First-principles data

Formula & Space group & System & measured & Method & Remark & Result \\
\hline
RbSnInBr$_{4}$Cl$_{2}$ & C2 & (001) in-plane biaxial strain of -1.6% & - & DFT-r2SCAN & - & lattice constant a 7.013 Å; lattice constant b 12.69 Å; lattice constant c 7.505 Å; density 3.534 g/cm³; mean distance to the nearest neighbour 2.721 Å; shortest distance from Rb to its first shell of neighbours 3.262 Å \\
Ga$_{3}$AlSe$_{3}$S & P3m1 & at a pressure of 4.5 GPa & - & r2SCAN+D3(BJ) & - & lattice constant a 3.628 Å; lattice constant c 30.20 Å; density 4.874 g/cm³; mean distance to the nearest neighbour 2.382 Å; shortest distance from Ga to its first shell of neighbours 2.329 Å; longest distance from Ga to its first shell of neighbours 2.447 Å \\
ZrVMn$_{4}$ & F$\bar{4}$3m & - & - & DFT-PBEsol & - & lattice constant a 6.722 Å \\
In2PSb & P21/m & - & - & DFT-r2SCAN & - & lattice constant a 3.198 Å; lattice constant b 5.584 Å; lattice constant c 10.88 Å; density 6.535 g/cm³; mean distance to the nearest neighbour 2.802 Å; β of the conventional cell 90.18 ° \\
CaZn$_{2}$P$_{2}$ & P$\bar{3}$m1 & - & a = 4.038, c = 6.836 Å (CaAl2Si2 type, X-ray diffraction) & PBE0 & - & lattice constant a 4.036 Å; lattice constant c 6.820 Å \\
BaAl$_{2}$Si$_{2}$ & I4/mmm & - & - & DFT-PBEsol & - & lattice constant a 4.261 Å; lattice constant c 11.69 Å; density 3.873 g/cm³; mean distance to the nearest neighbour 2.719 Å; shortest distance between two atoms 2.557 Å \\
Cu$_{2}$SiSe$_{3}$ & Cmc2$_{1}$ & bismuth at the silicon position (Bi$_\text{Si}$), site fraction 1/6 & - & DFT-r2SCAN & - & lattice constant a 11.61 Å; lattice constant b 6.731 Å; lattice constant c 6.547 Å; mean distance from the doped site to its 4 nearest neighbours 2.756 Å; change in volume per atom 3.032 % \\
TiFe$_{2}$Al & P4/mmm & - & - & DFT-PBEsol & - & lattice constant a 2.890 Å; lattice constant c 5.718 Å; density 6.484 g/cm³; mean distance to the nearest neighbour 2.494 Å; mean distance from Al to its 8 nearest neighbours 2.494 Å \\
Ba2Ga3Si & Amm2 & - & - & DFT-r2SCAN & - & lattice constant a 10.32 Å; density 5.090 g/cm³; mean distance to the nearest neighbour 2.859 Å \\
CsAgCdTe$_{2}$ & I$\bar{4}$m2 & bismuth at the tellurium position (Bi$_\text{Te}$), x_Bi = 10% & - & DFT-r2SCAN & - & lattice constant a 4.622 Å; lattice constant c 16.16 Å; mean distance from the doped site to its 4 nearest neighbours 2.946 Å; change in volume per atom 0.391 % \\
AlB2N3 & I-4m2 & at 12 GPa & - & DFT-r2SCAN & - & lattice constant a 2.678 Å; lattice constant c 11.77 Å; density 3.567 g/cm³; mean distance to the nearest neighbour 1.628 Å; shortest distance from N to its first shell of neighbours 1.592 Å; longest distance from N to its first shell of neighbours 1.600 Å \\
Sr$_{2}$HfPtO$_{6}$ & C2/m & at a pressure of 10 GPa & - & DFT-HSE06 & - & lattice constant a 9.641 Å; lattice constant b 5.543 Å; lattice constant c 5.628 Å; density 8.752 g/cm³; mean distance to the nearest neighbour 2.076 Å; shortest distance from Sr to its first shell of neighbours 2.478 Å \\
Hf$_{3}$SSe$_{3}$Te$_{2}$ & Cm & -0.75% uniaxial strain parallel to [010] & - & r2SCAN+rVV10 & - & lattice constant a 14.40 Å; lattice constant b 3.778 Å; lattice constant c 9.300 Å; density 7.302 g/cm³; mean distance to the nearest neighbour 2.661 Å; shortest distance from S to its first shell of neighbours 2.527 Å \\
Hf$_{5}$S$_{4}$Se$_{6}$ & P$\bar{1}$ & chlorine at the sulfur position (Cl$_\text{S}$) (site 2 of 2), site fraction 1/8 & - & r2SCAN+D3(BJ) & - & lattice constant a 3.684 Å; lattice constant b 7.157 Å; lattice constant c 14.11 Å; mean distance from the doped site to its 3 nearest neighbours 2.676 Å; change in volume per atom -0.193 % \\
Sc$_{2}$V$_{2}$O$_{7}$ & C2/m & spin-unpolarized & - & DFT-r2SCAN & doubtful & lattice constant a 6.214 Å \\
FeCo5Al4 & - & (110) film, about 8 Å thick & - & DFT-PBEsol & - & lattice constant a 3.993 Å; lattice constant b 14.09 Å; mean distance to the nearest neighbour 2.395 Å; height between the outermost atoms 6.247 Å \\
CsRbAu2O4 & Amm2 & at 2 GPa & - & DFT-HSE06 & - & lattice constant a 5.989 Å; lattice constant b 4.589 Å; lattice constant c 12.58 Å; density 6.495 g/cm³; mean distance to the nearest neighbour 2.207 Å; shortest distance from Cs to its first shell of neighbours 2.869 Å \\
TaReSi & P31m & Ti substituting for Ta, 1 in 9 & - & DFT-r2SCAN & - & lattice constant a 6.809 Å; lattice constant c 3.291 Å; mean distance from the doped site to its 11 nearest neighbours 2.776 Å; change in volume per atom -0.295 % \\
CsAgPo & P4/nmm & (001) in-plane biaxial strain of +3% & - & DFT-HSE06 & - & lattice constant a 5.351 Å; lattice constant c 8.388 Å; density 6.218 g/cm³; mean distance to the nearest neighbour 3.315 Å; shortest distance from Ag to its first shell of neighbours 3.070 Å; longest distance from Ag to its first shell of neighbours 3.070 Å \\
Ga$_{3}$AsTe$_{3}$ & R3m & at a pressure of 1.5 GPa & - & DFT-PBEsol & - & lattice constant a 9.868 Å; lattice constant c 6.149 Å; density 6.407 g/cm³; mean distance to the nearest neighbour 2.827 Å; shortest distance from Ga to its first shell of neighbours 2.979 Å; longest distance from Ga to its first shell of neighbours 3.244 Å \\
ZrNbZn$_{6}$ & Cmmm & chemically ordered, P4/mmm & - & DFT-r2SCAN & - & lattice constant a 5.621 Å; lattice constant b 5.624 Å; lattice constant c 7.899 Å; density 7.666 g/cm³; mean distance to the nearest neighbour 2.769 Å \\
Rh2O3(II)-type aluminum oxide & - & cobalt at the aluminum position (Co$_\text{Al}$), site fraction 1/16 & - & DFT-HSE06 & - & lattice constant a 6.992 Å; lattice constant b 4.794 Å; lattice constant c 4.932 Å; mean distance from the doped site to its 6 nearest neighbours 1.924 Å; change in volume per atom -0.081 % \\
Al$_{5}$PAsSb$_{3}$ & Imm2 & at a pressure of 1 GPa & - & DFT-HSE06 & - & lattice constant a 4.178 Å; lattice constant b 4.180 Å; lattice constant c 29.40 Å; density 3.921 g/cm³; mean distance to the nearest neighbour 2.538 Å \\
Ti3Cu2In3 & P-62m & +0.8% biaxial strain in the (0001) plane & - & DFT-PBEsol & - & lattice constant a 7.190 Å; lattice constant c 3.032 Å; density 7.525 g/cm³; mean distance to the nearest neighbour 2.701 Å; shortest distance from Ti to its first shell of neighbours 2.653 Å; longest distance from Ti to its first shell of neighbours 3.032 Å \\
HgZn$_{3}$Se$_{3}$Te & P3m1 & - & - & DFT-r2SCAN & - & lattice constant a 4.138 Å; lattice constant c 13.85 Å; density 6.154 g/cm³; mean distance to the nearest neighbour 2.515 Å \\
Zr$_{2}$SiAsTe$_{2}$ & P$\bar{4}$m2 & (001) in-plane biaxial strain of +2.25% & - & r2SCAN+D3(BJ) & - & lattice constant a 3.812 Å; lattice constant c 9.688 Å; density 6.378 g/cm³; mean distance to the nearest neighbour 2.831 Å; shortest distance from Zr to its first shell of neighbours 2.800 Å; longest distance from Zr to its first shell of neighbours 2.998 Å \\
half-Heusler TiPtGe & F$\bar{4}$3m & - & a = 5.935 Å (powder, diffraction) & DFT-r2SCAN & - & lattice constant a 5.950 Å \\
Sc$_{2}$Ga$_{2}$AlN$_{5}$ & R3m & - & - & DFT-r2SCAN & - & lattice constant a 3.060 Å; lattice constant c 36.88 Å \\
Al$_{2}$BP$_{3}$ & P3m1 & +2% uniaxial strain parallel to [0001] & - & DFT-r2SCAN & - & lattice constant a 3.638 Å; lattice constant c 9.306 Å; density 2.455 g/cm³; mean distance to the nearest neighbour 2.182 Å; shortest distance from B to its first shell of neighbours 1.992 Å; longest distance from B to its first shell of neighbours 2.195 Å \\
gallium phosphide (GaP) & Cmc2$_{1}$ & - & GaP (zincblende, F-43m): density = 4.13 g/cm³ (300 K) & DFT-r2SCAN & - & lattice constant a 3.841 Å; lattice constant b 6.651 Å; lattice constant c 6.333 Å; density 4.134 g/cm³; mean distance to the nearest neighbour 2.357 Å; mean distance from P to its 4 nearest neighbours 2.359 Å \\
Ca2HfZrSbP3 & Pm & at 1 GPa & - & DFT-r2SCAN & - & lattice constant a 6.802 Å; lattice constant b 3.900 Å; lattice constant c 7.153 Å; density 5.207 g/cm³; mean distance to the nearest neighbour 2.723 Å; shortest distance from Hf to its first shell of neighbours 2.608 Å \\
Ba$_{2}$P & I4/mmm & - & - & DFT-PBEsol & doubtful & lattice constant a 4.816 Å \\